r²SCAN+U+rVV10 gives rhombohedral CrCl$_{3}$·6H$_{2}$O [R$\bar{3}$c] an average electron effective mass of 19.00 mₑ.
r²SCAN with spin–orbit coupling predicts that orthorhombic ScMgNi$_{10}$ [Pmmm] has an orbital moment μ$_{L}$ of Sc for spins parallel to the c axis of -0.003 μB.
r²SCAN+rVV10 with HSE06 band edges predicts that a BeO(0001)A/NaRhO$_{2}$(0001) stack has a VBO (BeO relative to NaRhO$_{2}$) of -3.49 eV and a CBO (BeO relative to NaRhO$_{2}$) of 2.86 eV.
r2SCAN gives Ba6Os2ON6 [R-3] a N(E$_{F}$) including spin-orbit coupling of 0.26 per eV per atom.
r²SCAN shifted to the HSE06 gap predicts that monoclinic YbGeF$_{7}$ [P2$_{1}$] has a long-wavelength limit of the optical refractive index n$_{∞}$ of 1.41, an optical permittivity ε$_{opt}$ of 1.99, a refractive index n (λ = 589 nm) of 1.41, a long-wavelength Δn of 0.014, an optical anisotropy Δn (589 nm) of 0.014 and an Abbe number V$_{d}$ of 150.
r²SCAN+rVV10 gives monoclinic Cu$_{2}$HgSiTe$_{3}$S [Cm] a min. mode Gruneisen parameter at Γ (wavenumbers over 50 cm⁻¹) of -0.02, a −∂ln ω/∂ln V of the highest-frequency phonon at Γ of 0.95, a pressure coefficient of the highest-frequency Raman mode of 7.24 cm⁻¹ per GPa, a slope of wavenumber versus pressure for the highest mode at the Brillouin zone centre of 7.24 cm⁻¹ per GPa, a highest zone-centre vibrational wavenumber excluding the longitudinal-optical (LO) shift of 452 cm⁻¹ and a bulk modulus under hydrostatic pressure of 59 GPa.
HSE06 predicts that monoclinic PbCrF$_{5}$ [C2/c] has a calculated VBM–CBM gap of 4.90 eV.
r²SCAN+U+rVV10 predicts that rhombohedral K$_{4}$NiBr$_{6}$ [R$\bar{3}$c] has a V$_{zz}$ at the Ni nucleus of 0.006 ×10²¹ V/m², an asymmetry parameter of the electric field gradient at Ni of 0.00, a magnitude of the Ni quadrupole coupling constant of 0.023 MHz, a highest pure quadrupole resonance frequency of nickel of 0.012 MHz, a V$_{zz}$ at the Br nucleus of 16.3 ×10²¹ V/m² and an asymmetry parameter of the electric field gradient at Br of 0.17.
r2SCAN predicts that tetragonal NbP [I4$_{1}$md] has a thermal expansion coefficient along the a axis at 300 K of 5.2 ppm/°C, a b-axis CTE at 300 K of 5.2 ppm/°C and a linear thermal expansion coefficient along the c axis at 300 K of 6.1 ppm/°C.
r²SCAN+rVV10 predicts that monoclinic Ba$_{2}$Bi$_{2}$O$_{2}$S$_{3}$ [C2/m] has a Ba 5p orbital occupancy per atom of 5.9, an occupied Ba 5p band center relative to the valence band maximum of -11.56 eV, a Bi 6s orbital occupancy per atom of 1.8, an occupied Bi 6s band center relative to the valence band maximum of -9.37 eV, a Bi 6p orbital occupancy per atom of 1.8 and an occupied Bi 6p band center relative to the valence band maximum of -3.42 eV.
r²SCAN+rVV10 gives P21/c Pt5Se4(001) on I4/m CsAgO(101) (remark: this method failed a lab check: work of separation) a work of separation W$_{sep}$ of 0.49 J/m².
HSEsol predicts that tetragonal Cu$_{3}$AgCl$_{4}$ [I$\bar{4}$2m] (-0.8% biaxial strain in the (001) plane) (remark: without LO-TO splitting) has an ω$_{max}$(Γ) of 246 cm⁻¹.
LDA predicts that monoclinic Nb$_{2}$VSiGe$_{5}$ [C2] has a density of states within about 0.2 eV of the Fermi energy of 0.469 states/eV per atom.
HSE06 predicts that rhombohedral Ba$_{3}$As$_{2}$ [R$\bar{3}$c] has a calculated smallest direct band-gap energy E$_{g}$,dir of 1.43 eV and a calculated E$_{g}$ (with SOC) of 1.30 eV.
PBEsol predicts that tetragonal HgZn$_{8}$ [I4/mmm] has a density of states within about 0.2 eV of the Fermi energy of 0.318 states/eV per atom.
r2SCAN predicts that rhombohedral CaSc$_{3}$(BO$_{3}$)$_{4}$ [R32] has an ω$_{p}$ of 0.81 eV, an rms electron group velocity at E$_{F}$ of 0.89 ×10⁵ m/s, a resistivity–mean free path product (ρλ) of 69.9 ×10⁻¹⁶ Ω m², a minimum plasma energy ħω_p of 0.55 eV, a maximum plasma frequency of 0.91 eV and a ρλ product along the best axis of 56.8 ×10⁻¹⁶ Ω m².
r²SCAN+rVV10 with HSE06 band edges predicts that Fd-3m Bi2Ir2O7(111) on Pmn21 Cu2CdSiS4(010) (remark: this method failed a lab check: a barrier's change between two metals on one substrate) has an n-type SBH of 0.704 eV and a p-type SBH of 1.65 eV.
r²SCAN+rVV10 gives C6H9ClN2O6P2 [P-1] an E(VB) − E(VB−1) of 0.12 eV.
r²SCAN+rVV10 gives tetragonal Ta$_{4}$N$_{5}$ [I4/m] a density of 13.20 g/cm^3, a formation energy with respect to competing phases of 41 meV atom⁻¹, a cohesive energy per atom of 7.71 eV per atom and a density of states at the Fermi level of 0.16 per eV per atom.
PET-MAD-S 1.6 (machine-learned potential) predicts that rhombohedral InGaN$_{2}$ [R$\bar{3}$m] has an average κ$_{L}$ at 300 K of 5.832 W/m·K, a κ$_{L}$ perpendicular to c at 300 K of 5.567 W/m·K, a c-axis κ$_{lat}$ at 300 K of 6.364 W/m·K and a κ$_{l}$,avg (300 K, no isotope scattering) of 5.843 W/m·K.
In experiments on La3S4 (I-43d), the volume is 23.76 Å³/atom (diffraction). PBE gives Th3P4-type La$_{3}$S$_{4}$ an average volume per atom of 23.9 Å³ per atom.
r2SCAN predicts that the ErSi/BP(110) metal-semiconductor junction has an interfacial energy σ of 0.02 J/m².
PET-OMAD-S (machine-learned potential) gives monoclinic NaSr$_{2}$LaSe$_{4}$ [P2/m] (on the lattice of NaSr2LaS4) a lowest optical-branch frequency at the BZ center (negative for an imaginary mode) of 46.29 cm⁻¹.
r2SCAN predicts that the Sr 3d core level of monoclinic BaSr$_{4}$O$_{5}$ [C2/m] (reference: strontium, in space group 225) has a core-level-to-VBM binding energy difference of 131.06 eV, a XPS binding energy shift of -3.14 eV, a core-level shift in the initial-state approximation of -4.75 eV and a core-hole screening contribution to the binding energy shift of 1.61 eV.
r²SCAN+U+rVV10 predicts that monoclinic Ti$_{2}$Br$_{3}$Cl$_{3}$ [Pm] has a T$_{MF}$ of 545 K, a paramagnetic Curie–Weiss temperature of -446 K, a width of the magnon spectrum of 307 meV and a maximum magnon velocity v$_{max}$ of 140 km s⁻¹.
r²SCAN with HSE06 band edges gives a sodium vacancy in monoclinic Na$_{2}$MgSi$_{5}$O$_{12}$ [P2/c] (site 2e at 0 0.05 0.25) (remark: further charges may be stable) an acceptor ionization energy (0/-) of 1.80 eV and a (0/-) charge transition level below the CBM of 5.20 eV.
r2SCAN gives tetragonal CeIrAl$_{4}$Si$_{2}$ [P4/mmm] an abs(m$_{spin}$) on Ce (SOC) of 0.91 μB.
r²SCAN+rVV10 gives cubic Ag$_{3}$NbS$_{4}$ [P$\bar{4}$3m] an average electron effective mass of 1.50 mₑ.
r²SCAN+rVV10 gives the monoclinic C$_{12}$H$_{8}$Cl$_{2}$FeN$_{4}$(010) surface [P2$_{1}$/c] (top layer N, then H, CH, N and C, from the bulk band edges) a surface IP of 5.08 eV.
HSE06 predicts that orthorhombic BaSr$_{2}$CaS$_{4}$ [Cmmm] has an average volume per atom of 27.7 Å³ per atom.
HSE06 gives monoclinic Bi$_{2}$InS$_{4}$I [C2/m] a calculated smallest direct band-gap energy E$_{g}$,dir of 2.14 eV, a calculated E$_{g}$ (with SOC) of 1.61 eV and a calculated smallest direct gap including spin–orbit coupling (SOC) of 1.65 eV.
r²SCAN+rVV10 gives amorphous 22B$_{2}$O$_{3}$–41.5GeO$_{2}$–36.6SiO$_{2}$ (mol%) (remark: a learned potential made the glass) a site-averaged B Born charge of 2.23 e, a site-averaged Ge Born charge of 3.22 e, a site-averaged O Born charge of -1.59 e and a site-averaged Si Born charge of 3.29 e.